Computed values

| Formula | Symmetry | Functional | Incompressibility [GPa] | lab value |
|---|---|---|---|---|
| trigonal potassium barium oxide K2BaO2 | P-3m1 | r2SCAN+rVV10 | 44 | - |
| rhombohedral Ga5PAs4 | R-3m | PET-OMAD-S (machine-learned potential) | 79 | - |
| monoclinic Sc4Te5Se | C2/m | r2SCAN+rVV10 | 42 | - |
| rock-salt LaTe | - | vdW-DF3-opt2 | 60 | bulk modulus = 60.6 GPa |
| cubic nickel aluminum germanide Ni6AlGe | Fm-3m | DFT-r2SCAN | 208 | - |
| rhombohedral rubidium rhodium oxide RbRhO2 | R-3m | DFT-PBEsol | 128 | - |
| tetragonal Zr-Ga-Bi compound Zr5Ga2Bi | I4/mcm | DFT-r2SCAN | 114 | - |
| rhombohedral CsNO3 | R3m | r2SCAN+rVV10 | 20 | CsNO3 (P31): bulk modulus = 19.2 GPa |